Reported measurements

| composition | unit cell volume [Å³], experimental |
|---|---|
| Tl5SbO5 (Cmc21, 88 atoms per cell, diffraction) | 1718 |
| NiTiO3 (ilmenite, R-3, hexagonal axes, Z = 6) | 302.5 |
| Ca3GeH12S2O17 (P63/mmc, 70 atoms per cell, 296 K, diffraction) | 680 |
| CsGaP3HO10 (C2, 32 atoms per cell, 295 K, diffraction) | 455.2 |
| Yb4As6Rh7 (Im-3m, Z = 2, diffraction) | 562.3 |
| RbMgCO3F (P-62m, 21 atoms per cell) | 277.4 |
| NaTcO4 (scheelite type, I41/a, Z = 4) | 338.5 |
| Lu3InN (cubic, Pm-3m, 5 atoms per cell) | 102 |
| Mg2Nd (Cu2Mg type, Fd-3m, Z = 8) | 649.9 |
| ZrBr3 (P63/mcm, Z = 2, powder, Guinier X-ray diffraction) | 248.9 |
| Mg3V2O8 (orthorhombic, Cmce, 52 atoms per cell, powder XRD) | 577 |
| Ti3HgO (antiperovskite, Pm-3m, Z = 1) | 72.25 |
| H9C5Br3O2 (P21/m, 38 atoms per cell, 200 K, diffraction) | 469.3 |
| CuTlSe2 (chalcopyrite, I-42d, 16 atoms per cell) | 395.6 |
| CdSb2O6 (PbSb2O6 type, P-31m, 9 atoms per cell) | 113.4 |
| YMg2Cu9 (hexagonal, ordered CeNi3-derived, P63/mmc, 24 atoms per cell, 300 K, powder x-ray diffraction) | 350.5 |
| TbO2 (Fm-3m, Z = 4, diffraction) | 141.7 |
| U6Ni (I4/mcm, Z = 4, single crystal, single-crystal diffraction) | 556 |
| Dy3FeGaS7 (P63, 24 atoms per cell, powder XRD) | 487.1 |
| SnAs (NaCl type, Fm-3m, Z = 4) | 187.8 |
| NiH12SO10 (P41212, 96 atoms per cell, diffraction) | 841.4 |
| NdMnSbO (P4/nmm, Z = 2, quoted from Nientiedt et al. 1997) | 164.1 |
| Ag5Sr (D2d, P6/mmm, 6 atoms per cell) | 129.1 |
| Bi2Te3 (C33, R-3m, hexagonal axes, Z = 3) | 503.1 |